Computed values

| Compound | Space group | System | Functional | Remark | Result | experiment |
|---|---|---|---|---|---|---|
| tetragonal Ba1 In2 Te4 | I4/m | - | r2SCAN+rVV10 | - | effective mass of electrons in the (001) plane 0.43 m₀; electron mass parallel to the c-axis 0.26 m₀ | - |
| Ge25Sb39Te36 glass | - | - | r2SCAN+rVV10 | a learned potential made the glass | mass density 5.781 g/cm³; Young modulus 29.497 GPa; ⟨CN⟩ 2.977; average bond length 2.771 angstrom; formation energy 0.080 eV atom⁻¹ | - |
| B3 BeTe | - | - | TASK | - | calculated band gap 3.11 eV | band gap = 2.7 eV (zincblende) |
| orthorhombic Cu1 Ru1 Zr4 | Cmmm | +1% biaxial (100) strain at constant perpendicular cell length | r²SCAN | - | lowest zone-center optical phonon frequency (negative if imaginary) 93.93 cm-1 | - |
| monoclinic I1 K1 O6 Pb2 | P21/c | - | r²SCAN | - | Bader volume averaged over K sites 18.4 Å^3; Bader volume averaged over Pb sites 23.5 Å^3; Bader volume averaged over I sites 8.5 Å^3; Bader volume averaged over O sites 14.7 Å^3 | - |
| 1L-WSeS/1L-HfNBr | - | - | HSE06 with r2SCAN's spin-orbit shift | - | calculated Eg(HfNBr) 2.97 eV; calculated Eg(WSeS) 1.90 eV | - |
| cubic Ca1 Te1 | F-43m | - | r2SCAN, of the electrons alone, at long wavelengths | - | n_max − n_min 0.000; refractive index n 1.985 | - |
| hexagonal K1 O2 Sc1 | P63/mmc | - | HSE06+BSE | - | binding energy E_bind of the lowest momentum-direct exciton 1.026 eV; spectral position of the lowest-energy bright exciton 4.997 eV; refractive index n at 589 nm with electron-hole interaction 1.986 | - |
| orthorhombic H1 I1 Pt1 | Ama2 | - | r2SCAN+rVV10 | - | magnitude of the I quadrupole coupling constant 902 MHz; highest zero-field quadrupole resonance frequency of the I nuclei 263 MHz | - |
| zinc-blende SiC | - | temperature: 300, grain: 20 | r²SCAN | - | lattice thermal conductivity along [001] at 300 K obtained by solving the BTE with r2SCAN force constants 491.65 W m⁻¹ K⁻¹ | thermal conductivity = 4.9 W/(cm K) (β) |
| trigonal As2 Ca1 La1 Zn2 | P-3m1 | - | r2SCAN+SOC | - | formation energy -0.89 eV atom⁻¹ | - |
| NiAl (110) deposited on AlF3 (01−12) | - | - | r2SCAN+rVV10 | this method failed a lab check: a work of adhesion's change between two substrates | interface separation energy 0.410 J/m²; work of adhesion Wad (at most 2γ_metal) 0.413 J/m²; Young–Dupré contact angle 143 ° | - |
| Ba2CaCu2HgO6 | P4/mmm | - | r²SCAN | - | NN Cu–O separation 1.93 angstrom; NN Hg–O separation 1.98 angstrom; NN Ca–O separation 2.48 angstrom; NN Ba–O separation 2.72 angstrom | - |
| Lu4Al3N7 | R3m | - | HSE06 | - | calculated minimum direct band gap 2.089 eV; directionally averaged hole effective mass (harmonic mean) 0.380 m₀ | - |
| monoclinic Ga1 Ge1 La1 | Cc | - | r²SCAN | - | ⟨ε2^inter⟩ (800–2500 nm) 36 | - |
| tetragonal Ag2 Cd1 S4 Si1 | I-42m | 300 K | r²SCAN | - | frequency at which the normalised accumulated lattice thermal conductivity for 100 nm crystallites reaches 50% 33 cm-1; frequency at which the normalised accumulated lattice thermal conductivity for 100 nm crystallites reaches 90% 170 cm-1 | - |
| orthorhombic Ga8 Ru3 Y3 | Immm | - | r²SCAN | - | cell volume per atom 18.0 Å^3/atom | - |
| rhombohedral Ag2 Cr3 Ni1 Se8 | R-3m | - | r²SCAN | - | average phonon frequency of the Ag atoms 99 cm-1; average phonon frequency of the Ni atoms 199 cm-1; average phonon frequency of the Cr atoms 211 cm-1; average phonon frequency of the Se atoms 152 cm-1 | - |
| monoclinic K5 P3 Si1 | P21/c | - | LAK | - | net magnetization 0.00 μ_B/atom | - |
| rhombohedral Al3 Ni1 Zr2 | R-3m | (0001) surface plane, terminated by 3 Al, with Zr beneath | r²SCAN | - | WF 4.59 eV | - |
| Pnma NiSi(001) on Fm-3m Co2FeAl(110) | - | - | r2SCAN+rVV10 | - | work of separation per unit area 3.40 J/m²; smallest cross-interface atomic separation 2.18 angstrom; work function difference (NiSi minus Co2FeAl) -0.319 eV | - |
| monoclinic Co1 Fe3 Li4 O16 P4 | Pm | - | r2SCAN+U | - | ΔE_hull 1 meV/atom; ρ 3.64 g/cm³ | - |
| monoclinic Os1 Sb1 Se1 | P21/c | As-on-Se substitution (AsSe), at the defect's most favorable μ limit | r2SCAN with HSE06 band edges | further charges may be stable | formation energy with the Fermi level at midgap -0.17 eV | - |
| trigonal Cd1 Mg1 S1 Se1 | P3m1 | - | r2SCAN+rVV10 | - | cell volume per atom 25.5 Å^3/atom | - |
| orthorhombic Fe1 Ir1 Pt1 Rh1 | Pmmm | - | r²SCAN | - | number of electrons in occupied 3d states per Fe atom 6.4; occupied Fe 3d band centre relative to EF -3.73 eV; number of electrons in occupied 4d states per Rh atom 8.3; occupied Rh 4d band centre relative to EF -2.90 eV; number of electrons in occupied 5d states per Ir atom 8.0; occupied Ir 5d band centre relative to EF -3.11 eV | - |
| cubic Fe3 V1 | Pm-3m | - | PBEsol+DMFT | - | largest long-lived d-shell local moment in the paramagnetic state 0.962 Bohr magnetons; maximum equal-time d-shell moment 2.038 Bohr magnetons; quasiparticle mass renormalisation 2.369 | - |
| trigonal C1 Ge2 O1 Ti4 | P-3m1 | - | r²SCAN | - | cell volume per atom 13.0 Å^3/atom | - |
| monoclinic Ca1 S8 Si2 Y2 | Cc | - | r²SCAN | - | specific heat at constant volume at 298 K 0.531 J g⁻¹ K⁻¹ | - |
| RbNa2BO3 | Pmmn | F on O's site, site 2b at 0.25 0.75 0.96 | r2SCAN with HSE06 band edges | - | full width at half maximum of the emission band at 300 K for hole capture at charge 0 1.15 eV | - |
| rhombohedral Al1 La4 Mg3 | R-3m | - | r²SCAN | - | ε1 at 633 nm -5.1; imaginary part of the dielectric constant at a wavelength of 633 nm 22 | - |
| tetragonal Al3 In1 Sr2 Zn4 | P-4m2 | - | r²SCAN | - | Bader volume averaged over Sr sites 19.5 Å^3; Bader volume averaged over Zn sites 23.7 Å^3; Bader volume averaged over In sites 25.9 Å^3; Bader volume averaged over Al sites 18.1 Å^3 | - |
| cubic Ag1 Ca6 Pt1 Sr2 | Fm-3m | - | r²SCAN | - | elastic constant C11 39.0 GPa; elastic constant C12 16.0 GPa; elastic constant C44 9.8 GPa | - |